DFT results

Crystal & Space group & Functional & Ce(III) luminescence Stokes shift (est.) [eV] & Estimated FWHM of each of the two Ce³⁺ emission bands at 300 K [meV] \\
\hline
Li3SrAlS4 & P21/m & an estimate of Ce³⁺'s light (PBEsol ΔSCF and a learned potential's force constants) & 0.22 & 185 \\